Formula; Symmetry; Functional; Result; observed
Sr3Ni2O6; #167; r2SCAN+U; magnetization 0.17 T; -
NiMn5O12; #12; r2SCAN+U+rVV10; magnetization 0.94 T; -
Nb2VSi2; #127; r²SCAN; "magnetization 0.14 T; spin polarization at the Fermi level 46 %"; -
UPu6O12; #148; r²SCAN; "magnetization 1.21 T; spin polarization at the Fermi level 100 %"; -
PuNi3-type ThFe3; #166; r²SCAN; "magnetization 1.16 T; spin polarization at the Fermi level -45 %"; saturation moment per atom = 1.03 μB (PuNi3 type, 0 K)
MgCo2SbO6; #146; r2SCAN+U; magnetization 0.34 T; -
EuPt4In; F-43m; r²SCAN; "magnetization 0.70 T; spin polarization at the Fermi level 52 %"; -
MnIr8; #139; r²SCAN; "magnetization 0.11 T; spin polarization at the Fermi level 5 %"; -
KNa2LiFe2Ti2Si8O24; Cc; r2SCAN+U; magnetization 0.20 T; -
EuPd2; #227; r²SCAN; "magnetization 1.41 T; spin polarization at the Fermi level 80 %"; net moment = 2.33 μB/atom (by magnetisation measurements, on a single crystal)
C4H12CuN10O2; #14; r2SCAN+rVV10; magnetization 0.046 T; -
ZrTiMn2; P4/mmm; r²SCAN; "magnetization 0.68 T; spin polarization at the Fermi level -40 %"; -